Computed values

SevenNet-l3i5 (machine-learned potential) gives tetragonal TiTa3O8 (I-42m) a volume per atom of 10.6 Å³ per atom.
r2SCAN+rVV10 predicts that a (001)-oriented orthorhombic SnLa6P4 surface (Cmcm) (outermost layer a half layer of LaSn, subsurface La) has a work function of 3.19 eV.
PBEsol predicts that Bi2Se2Te (I4/mmm) has a volume per atom of 29.4 Å³ per atom. When Bi2Se2Te (R-3m) is measured, the volume is 29.43 Å³/atom (diffraction).
HSE06 gives trigonal Cd2BeMgTe4 (P3m1) a volume per atom of 31.6 Å³ per atom.
PBEsol gives tetragonal BeZnSi2Bi4 (I-4) a softest optical mode frequency at q = 0 (negative if unstable) of 40.64 cm^-1.
r²SCAN predicts that BiInO3 (R-3) has an energy above the convex hull of 81 meV/atom, an atomisation energy per atom of 4.13 eV/atom, a density ρ of 8.62 g cm⁻³ and a SOC-corrected formation energy of -1.389 eV/atom.
r²SCAN gives Zr4FeCoP2 (Pm) a number of 3p electrons per phosphorus atom in filled states of 3.8 and a mean energy of the filled phosphorus 3p states measured from the Fermi level of -4.27 eV.
r²SCAN gives CoAl5 (I4/mcm) a number of 3d electrons per cobalt atom in filled states of 8.1, a mean energy of the filled cobalt 3d states measured from the Fermi level of -2.00 eV, a number of 3p electrons per aluminum atom in filled states of 2.2 and a mean energy of the filled aluminum 3p states measured from the Fermi level of -3.92 eV.
PBEsol+DMFT at 600 K with a fixed double counting, paramagnetic gives tetragonal Sn3AlMn2Si3 (I4/mmm) a paramagnetic DMFT band gap of 0.0 eV, a DMFT mass enhancement 1/Z of 1.19, a coefficient of the T-linear electronic heat capacity per formula unit in DMFT of 10.1 mJ/(mol K²), a max. local √⟨m_z²⟩ (DMFT) of 1.84 μB and a local magnetic moment at long times in dynamical mean-field theory of 0.40 μB.
r²SCAN gives triclinic InAu3Pd7 (P1) a product of resistivity and electron mean free path along the least favourable axis of 16.2 ×10⁻¹⁶ Ω m².
r2SCAN+rVV10 predicts that orthorhombic HgHoCsTe3 (Cmcm) (remark: 4f levels left out) has an energy above the convex hull of 0.0 meV/atom, a density ρ of 6.72 g cm⁻³ and a SOC-corrected formation energy of -1.175 eV/atom.
vdW-DF3-opt1 gives trigonal Hg3MgS3Te (P3m1) (remark: doubtful: it includes the strain energy of another functional's geometry) a formation energy from the elements of -0.45 eV/atom.
HSEsol gives a (11-20)-oriented rhombohedral ordered Cd0.8Hg0.2Se surface (R3m) (6.5 Å thick film) a calculated E_gap of 2.03 eV.
r2SCAN+rVV10 gives monoclinic La4GeAs2Te (P2/m) an electric field gradient Vzz at Ge of -1.98 ×10²¹ V/m², an EFG asymmetry (Ge) of 0.85, a magnitude of the Ge quadrupole coupling constant of 9.39 MHz, a highest Ge NQR frequency of 1.47 MHz, an electric field gradient Vzz at Te of -3.27 ×10²¹ V/m² and an EFG asymmetry (Te) of 0.04.
r2SCAN+rVV10 predicts that trigonal SnCdRbBr6 (P-31c) has an energy above the convex hull of 100 meV/atom, an atomisation energy per atom of 2.70 eV/atom, a density ρ of 4.06 g cm⁻³ and a SOC-corrected formation energy of -1.082 eV/atom.
r²SCAN gives a (11-20)-oriented hexagonal FeMnLa3S7 surface (P63) (outermost layer La, subsurface LaS2) a surface energy per unit area of 0.78 J/m2.
r2SCAN+rVV10 gives monoclinic Nd3KTe8 (P21/c) a hole effective mass along c of 0.15 mₑ, a mh* along b of 0.32 mₑ and a hole effective mass perpendicular to the bc plane of 13 mₑ.
r²SCAN predicts that tetragonal ordered Hf0.75Zr0.25Pt3 (P4/mmm) has a λ_dip (reflectance) of 530 nm and a reflectance at the dip of 52 %.
HSE06 predicts that orthorhombic ZnTa3N (Cmcm) (at 4 GPa) has a calculated E_gap of 0.00 eV.
r2SCAN+rVV10 predicts that PtSi (011) on a tetragonal GeO2 (100) substrate has a minimum distance across the interface d_min of 1.66 Å and an interface dipole potential of -1.15 eV.
r2SCAN+U predicts that trigonal TiGeMoO6 (P-31c) has a ∂Eg/∂p of -1.2 meV/GPa, a calculated volume deformation potential of the band gap aV of 0.27 eV, a calculated V(∂Eg^dir/∂V) of 0.27 eV, a d ln μ/d ln V of the magnetic moment μ of 0.44 and a bulk modulus of elasticity of 235 GPa.
r2SCAN+rVV10 predicts that triclinic Ca2LiIBr2ClF (P-1) has an average sound velocity vm of 1.64 km s⁻¹, a longitudinal sound velocity along the fastest direction of 3.72 km s⁻¹, a speed of the slowest acoustic mode in its slowest direction of 1.06 km s⁻¹, an acoustic impedance Z (polycrystal) of 8.8 MRayl and a Cahill minimum thermal conductivity κ_min at 300 K of 0.34 W/m-K.
HSE06 predicts that monoclinic Sr4AsPCl2 (P2/m) has a calculated smallest direct gap of 2.02 eV and a calculated SOC-corrected band gap of 1.99 eV.
r²SCAN predicts that tetragonal RbHI2 (I4/mcm) has a softest optical mode frequency at q = 0 (negative if unstable) of 23.13 cm^-1, an orientationally averaged electronic relative permittivity εr,∞ of 3.178, a long-wavelength refractive index n∞ averaged over polarisation directions of 1.783 and a birefringence Δn (ne − no) of -0.246.